Q: What does PBEsol give for B2 iron monosilicide (FeSi) (at 6 gigapascals)?
A: The mean coefficient of linear thermal expansion at T = 300 K is 7.996 ppm/°C, the macroscopic Grüneisen parameter at 300 K is 1.999, the constant-pressure heat capacity at 300 K is 42.12 J/(mol K) and the entropy at 298.15 K is 36.96 J/(mol K).
In the lab, FeSi (P213) at ambient pressure shows a linear thermal expansion coefficient of 15.7 10⁻⁶/K (polycrystal, 273 K, dilatometry), a heat capacity of 48.18 J/(mol K) (single crystal, 297.99 K, adiabatic calorimetry) and a standard entropy of 11 cal/(mol K) (298 K).

Task: estimate the PBEsol result for A15 V3Au.
Answer: mean coefficient of linear thermal expansion at T = 300 K 7.840 ppm/°C, macroscopic Grüneisen parameter at 300 K 1.715, constant-pressure heat capacity at 300 K 98.48 J/(mol K) and entropy at 298.15 K 125.56 J/(mol K)

Q: What does PBEsol give for B2 RuGa in Pm-3m?
A: The mean coefficient of linear thermal expansion at T = 300 K is 10.32 ppm/°C, the macroscopic Grüneisen parameter at 300 K is 2.350, the constant-pressure heat capacity at 300 K is 49.22 J/(mol K) and the entropy at 298.15 K is 65.50 J/(mol K).

Task: estimate the r2SCAN result for rock-salt YSb in Fm-3m.
Answer: mean coefficient of linear thermal expansion at T = 300 K 10.47 ppm/°C, macroscopic Grüneisen parameter at 300 K 1.503, constant-pressure heat capacity at 300 K 49.14 J/(mol K) and entropy at 298.15 K 78.18 J/(mol K)